Calculated properties

NpAl2 (space group Fd-3m) by DFT (PBEsol) → magnetic moment 1.37 μB per atom; vs lab value: saturation moment per atom 0.533 μB (0 K)
CaCr(PO4)2 (space group P-3) by r2SCAN+U → magnetic moment 0.17 μB per atom
MnIr2Al8 (space group Immm) by r2SCAN meta-GGA → magnetic moment 0.00 μB per atom
HoPt (space group Cmcm) by r2SCAN meta-GGA (remark: 4f moments left out) → magnetic moment 0.00 μB per atom
Ti9Se2 (space group Pbam) by r2SCAN meta-GGA → magnetic moment 0.00 μB per atom
FeCo2Ga (space group Fm-3m), under 6 GPa by DFT-LDA → magnetic moment 1.20 μB per atom; vs lab value: FeCo2Ga (Fm-3m) at ambient pressure: saturation moment per atom 1.26 μB
Na3AlO2 (space group P-3m1) by r2SCAN meta-GGA → magnetic moment 0.00 μB per atom
heideite (FeTi2S4) by r2SCAN meta-GGA → magnetic moment 0.31 μB per atom
Fe7Pb (space group I4/mmm) by r2SCAN meta-GGA → magnetic moment 2.33 μB per atom
Ti4Co3Ni9 (space group P-6m2) by r2SCAN meta-GGA → magnetic moment 0.17 μB per atom
Gd6MoO12 (space group R-3) by r2SCAN meta-GGA → magnetic moment 0.00 μB per atom
LuTa2B6 (space group R-3m) by r2SCAN meta-GGA → magnetic moment 0.00 μB per atom